- La2CuO4 (K2NiF4 type, I4/mmm, 14 atoms per cell): unit cell volume (experimental) 188.3 Å³
- FeO (rock-salt, Fm-3m, Z = 4, 298 K, wuestite Fe_xO, nominally FeO): unit cell volume (experimental) 81.3 Å³
- Ca3Ga2Ge3O12 (Ia-3d, 160 atoms per cell, 300 K, diffraction): unit cell volume (experimental) 1841 Å³
- LiHF2 (CsCl2I type, R-3m, hexagonal axes, 12 atoms per cell): unit cell volume (experimental) 103 Å³